Compound & Symmetry & Case & Method & Remark & Result & experiment \\
\hline
orthorhombic Cd1 Cl1 Mg1 P1 & I2$_1$2$_1$2$_1$, no. 24 & germanium on the phosphorus site (GeP), 1/8 substitution & GGA-PBE & - & total spin moment m$_s$ of the cell 1.004 μB; largest local magnetic moment (spin contribution) 0.271 μB & - \\
AlSb & F-43m & +1.5% uniaxial strain along [111] & PBE+D3(BJ) & doubtful & electron effective mass 0.33 m₀ & unstrained AlSb (F-43m): electron mass 0.3 m_e (mean value) \\
AlTaO4 & Pbcn & - & HSE & - & E$_{form}$ -3.04 eV per atom & - \\
SnAs2Te4 & R3m & - & r²SCAN+rVV10 & - & E$_{form}$ -0.06 eV per atom & - \\
NaNbN2 & P63/mmc & - & r²SCAN & - & calculated direct band gap 1.61 eV & - \\
2H-zinc monosulfide & - & (0001) plane strained biaxially by -2% & GGA-PBE & - & electron effective mass 0.19 m₀ & unstrained ZnS (P63mc): electron mass 0.28 m_e (experimental value quoted from Madelung's 1992 compilation) \\
orthorhombic S2 Sb2 Se1 & Pnma, no. 62 & - & HSE & - & calculated direct band gap 1.86 eV & S2 Sb2 Se1 (alloy, Pnma): band gap 1.42 eV (film, optical transmission) \\
HfAuAl & F-43m & - & HSE & - & calculated band gap 0.95 eV & - \\
rhombohedral Mg1 O6 Pb2 Te1 & R3, no. 146 & - & QSGW & - & calculated band gap 5.17 eV & - \\
OsAl2 & I4/mmm & -1% biaxial strain in the (110) plane & GGA-PBEsol & - & bulk modulus B$_0$ 215 GPa & - \\
rock-salt tantalum(IV) carbide & Fm$\bar{3}$m, no. 225 & - & GGA-PBEsol & - & electronic density of states near the Fermi level (within about 0.2 eV) 0.313 states/eV per atom; Fermi velocity averaged over the Fermi surface 9.604 10⁵ m/s; isotropically averaged Drude plasma energy 8.287 eV; direction-averaged resistivity scaling figure of merit (ρ$_{0λ}$) 6.963 10⁻¹⁶ Ω m² & plasma energy 7.9 eV (fit to optical phase data) \\
CdZnSe2 & P-4m2 & -1% uniaxial strain along [001] & PBE+D3 & - & energy difference ΔE with respect to the unstrained lattice 0.266 meV per atom; uniaxial tensile stress (negative in compression) -0.332 GPa & - \\
tetragonal Ga1 In1 N2 & I$\bar{4}$2d, no. 122 & - & vdW-DF-C09 & doubtful: it includes the strain energy of another functional's geometry & E$_{form}$ -0.45 eV per atom & - \\
rhombohedral Cl1 F3 Sr2 & R3m, no. 160 & (11$\bar{2}$0)-oriented surface, film thickness 8.3 Å & PBEsol+D3(BJ) & - & surface formation energy 0.72 J/m2 & - \\
ε-NiIn & P6/mmm & (0001) surface & RPBE & - & ΔE_H (RPBE) -0.69 eV; DFT-RPBE CO adsorption energy -1.60 eV; H adsorption energy minus CO adsorption energy (RPBE) 0.91 eV & - \\
Li3PS4 & Pmn21 & - & r²SCAN & - & electronic contribution to the dielectric constant from r2SCAN 3.87 & - \\
monoclinic Gd2 Ge2 O12 Si1 W1 & C2, no. 5 & - & PBE+U & - & theoretical density 6.63 g/cm³ & - \\
bismuth sulphide & - & sheet, 2L, parallel orientation, S eclipsing S & HSE06@PBE & - & calculated lowest direct band-gap energy E$_{dir}$ 1.744 eV & - \\
monoclinic Cu1 Mg2 O3 & C2/c, no. 15 & - & r²SCAN & the magnetic order is undecided & maximum magnetic moment on an individual atom 0.66 μB; saturation magnetization 0.00 T; energy change from FM to the most stable non-FM ordering 0.0 meV per magnetic atom & - \\
monoclinic Cl6 Cr2 Cs1 Tl1 & Cc, no. 9 & - & r²SCAN+U+rVV10 & - & theoretical density 4.22 g/cm³ & - \\
CsBiMgSe3 & Cmcm & - & HSE & - & calculated band gap 1.57 eV & - \\
Y6OsI10 & P-1 & - & HSE & - & calculated direct band gap 0.74 eV & - \\
YMo(BO3)2 & R-3 & - & r²SCAN+U & - & magnetic moment per atom 0.00 μ_B/atom & - \\
rock-salt LaSb & Fm-3m & - & GGA-PBE & - & volume 35.1 Å³ per atom & volume 34.17 Å³/atom (diffraction) \\